{"compound": "Ta3Nb4", "space_group": "I4/mmm", "system": "(110) surface, 11.6 Å film", "method": "r²SCAN", "work function [eV]": 4.70}
{"compound": "Pt7Cu2", "space_group": "P-31m", "system": "Ni substituting for Cu, 1 in 6", "method": "PBEsol+DMFT", "largest lasting moment of a d shell in the paramagnet [μB]": 0.692, "largest instantaneous moment of a d shell [μB]": 1.079}
{"compound": "monoclinic Ga2ZrF6 (gallium zirconium fluoride)", "space_group": "C2/m", "method": "r2SCAN+rVV10 shifted to the HSE06 gap", "onset of direct absorption at 1 per μm [eV]": 3.09, "calculated onset above band gap [eV]": 0.36, "onset of direct absorption at 10 per μm [eV]": 3.47, "direct absorption at 589 nm [per μm]": 0.00, "efficiency of an ideal solar cell 0.5 μm thick by direct absorption [%]": 3.0}
{"compound": "cubic YOF", "space_group": "F-43m", "method": "r²SCAN", "highest phonon frequency [cm-1]": 564, "highest longitudinal phonon frequency at gamma [cm-1]": 564, "mean phonon frequency [cm-1]": 304, "Debye temperature of the mean phonon frequency [K]": 584, "widest phonon gap [cm-1]": 37, "zero point energy [meV/atom]": 56.6}
{"compound": "tetragonal V-Ga-Al compound VGaAl", "space_group": "I4/mmm", "method": "r²SCAN", "colour CIELAB (L*)": 75, "colour CIELAB (a*)": 2, "colour CIELAB (b*)": -3, "colour CIELAB (C*)": 4}
{"compound": "orthorhombic KCu2NbS4 (potassium copper niobium sulfide)", "space_group": "Ama2", "method": "r2SCAN + SOC", "undoped conductivity over relaxation time (900 K) [×10¹⁸ per Ω m s]": 7.7e-05}
{"compound": "alpha-MoO3", "space_group": "Pnma", "system": "on the r2SCAN+rVV10 structure", "method": "G0W0@r2SCAN, plus r2SCAN's shift by spin-orbit coupling", "calculated least direct gap [eV]": 4.61, "measured": "MoO3 (orthorhombic alpha-MoO3, Pnma): smallest direct gap 3.2 eV (nanostructure, diffuse reflectance spectroscopy)"}
{"compound": "Co3Pd5", "space_group": "Cmmm", "method": "r²SCAN", "plasma frequency [eV]": 5.67, "rms Fermi velocity [×10⁵ m/s]": 5.20, "resistivity times mean free path [×10⁻¹⁶ Ω m²]": 10.6, "lowest plasma frequency [eV]": 5.56, "highest plasma frequency [eV]": 5.81, "resistivity times mean free path along best axis [×10⁻¹⁶ Ω m²]": 9.55}
{"compound": "rhombohedral La-Fe-Al compound LaFe2Al", "space_group": "R3m", "method": "r²SCAN", "site moments (La) [μB]": -0.23, "site moments (Al) [μB]": -0.08}
{"compound": "monoclinic CsGeBr2F", "space_group": "Cm", "method": "r2SCAN+rVV10", "electrons per atom (filled shells, Br 4p)": 5.5, "band centre from the valence band top (filled shells, Br 4p) [eV]": -2.76, "electrons per atom (filled shells, F 2p)": 5.6, "band centre from the valence band top (filled shells, F 2p) [eV]": -5.03}
{"compound": "orthorhombic NbMoSi (niobium molybdenum silicide)", "space_group": "Ima2", "method": "GGA-PBEsol", "density of states within about 0.2 eV of the Fermi level [states/eV per atom]": 0.821, "shear modulus (Hill average) [GPa]": 116.9, "Young's modulus (Hill average) [GPa]": 299.4, "Drude plasma energy (mean over directions) [eV]": 4.299, "resistivity times mean free path, ρλ (mean over directions) [10⁻¹⁶ Ω m²]": 10.39, "Poisson's ratio (Hill average)": 0.281}
{"compound": "trigonal CaVAsO6", "space_group": "P-31c", "method": "r²SCAN", "bulk over shear modulus": 2.25, "longitudinal sound speed [km/s]": 6.93, "transverse sound speed [km/s]": 3.66, "mean sound speed [km/s]": 4.09, "Debye temperature [K]": 537, "minimum lattice thermal conductivity [W/(m K)]": 1.5}